Sc6Se5 in C2/m, No. 12 was studied in PBEsol, where its ΔE_f equals -1.50 eV per atom.
When IrSi (Pnma) is measured, the formation enthalpy is -128.8 kJ/mol (powder, high-temperature direct synthesis calorimetry). Within AM05, MnP-type iridium monosilicide in Pnma, No. 62 is found to have a ΔE_f of -0.75 eV per atom.
GaIn3Se3Te in R3m, No. 160 was studied in rev-vdW-DF2, where its ΔE_f equals -0.42 eV per atom.
Within r2SCAN, MnPd5S in P4/mmm, No. 123 is found to have a ΔE_f of -0.36 eV per atom.
In experiments on Zn3P2 (tetragonal, P42/nmc), the formation enthalpy is -0.3296 eV/atom (298 K). Within r2SCAN, zinc phosphide (Zn3P2) in Ia-3, No. 206 is found to have a ΔE_f of -0.25 eV per atom.
Within PBEsol, Al2Ga3P4Sb in R3m is found to have a ΔE_f of -0.37 eV per atom.
AlCsK2O3 in C2/m, No. 12 was studied in r2SCAN, where its ΔE_f equals -2.14 eV per atom.
C14H12N4O5 in P-1, No. 2 was studied in r2SCAN+rVV10, where its ΔE_f equals -0.08 eV per atom.
Within AM05, CdCl6CsGa in P312, No. 149 (remark: doubtful: it includes the strain energy of another functional's geometry) is found to have a ΔE_f of -1.37 eV per atom.
CCdGa3N5 in P3m1, No. 156 was studied in HSE06, where its ΔE_f equals -0.19 eV per atom.
Hg3Se2Sn3Te4 in C2/m, No. 12 (C2/m ordering, 33% unlike pairs) was studied in r2SCAN, where its ΔE_f equals -0.19 eV per atom.
AgK2S6Yb3 in C2/m, No. 12 was studied in SevenNet-l3i5 (machine-learned potential) (remark: doubtful: it relaxed to a cell whose proportions differ from the given one's by over 8%), where its ΔE_f equals -1.19 eV per atom.
S6Te2TiW3 in Imm2, No. 44 was studied in r2SCAN+D3(BJ), where its ΔE_f equals -0.84 eV per atom.
Within r2SCAN, ErLi3Pm2S6 in C2/m, No. 12 is found to have a ΔE_f of -2.08 eV per atom.
Within r2SCAN+rVV10, Ce3PbSe8Tl3 in R-3m, No. 166 is found to have a ΔE_f of -1.31 eV per atom.
Within r2SCAN, BaPdRhSb2 in P4/nmm, No. 129 is found to have a ΔE_f of -0.84 eV per atom.